Computed values

1. SiO2 [I4_1/amd]: non-SCC DFTB (tight binding) ΔE relative to the rutile structure 148.7 meV atom⁻¹
2. Pt5CdAs (platinum cadmium arsenide) [P4/mmm]: r2SCAN ρ 16.86 g/cm3, decomposition energy (negative if stable) -28 meV atom⁻¹, cohesive energy 4.92 eV/atom, electronic density of states at the Fermi level N(EF) 0.41 per eV per atom
3. Th-Zr-Sn compound ThZrSn [P4/nmm]: r2SCAN net magnetization 0.00 Bohr magnetons per atom
4. Ba2CoFeO6 (barium cobalt iron oxide) [R-3m]: r²SCAN+U net magnetization 0.50 Bohr magnetons per atom
5. Li-Au compound Li3Au [Fm-3m]: r2SCAN E_form -0.39 eV/atom
6. LaNiBN [P4/nmm]: PBE density of electronic states g(E) within roughly 0.2 eV on either side of the Fermi level 0.451 states/eV per atom
7. K6(B3O6)(N3)3 [R32]: r2SCAN ρ 1.93 g/cm3, decomposition energy (negative if stable) 91 meV atom⁻¹, cohesive energy 4.75 eV/atom
8. rocksalt SrS [Fm-3m]: PET-OMAD-S (machine-learned potential) volume 26.6 Å³ per atom [observed: volume = 27.26 Å³/atom (diffraction)]
9. MnScO3 [P63/mmc]: r²SCAN+U ρ 4.42 g/cm3, decomposition energy (negative if stable) 38 meV atom⁻¹ [observed: MnScO3 (hexagonal, LuMnO3 type, P63cm): density = 4.48 g/cm³ (X-ray)]
10. Cr2GeS4 [Ima2]: r2SCAN volume 18.7 Å³ per atom
11. FeVO2F4 [Pc]: PBE E_form -2.29 eV/atom
12. 2H-LiNbS2, at 6 GPa: TASK hole effective mass (harmonic mean over directions) 0.480 m_0
13. rock-salt LaSb [Fm-3m]: PBE+D3(BJ) density of electronic states g(E) within roughly 0.2 eV on either side of the Fermi level 0.143 states/eV per atom
14. LuPdSi (lutetium palladium silicide) [Pnma]: PBE ρ 9.47 g/cm3, decomposition energy (negative if stable) 12 meV atom⁻¹, cohesive energy 5.11 eV/atom, electronic density of states at the Fermi level N(EF) 0.44 per eV per atom
15. KSc2Cu3P4 (potassium scandium copper phosphide) [P3m1]: r²SCAN+rVV10 volume 18.1 Å³ per atom
16. double perovskite BaNdCo2O6: PBE bulk modulus 162 GPa